By experiment, one obtains for BaMoO4 (I41/a, for ⁹⁵Mo, for Mo) a quadrupole coupling of 1.68 MHz.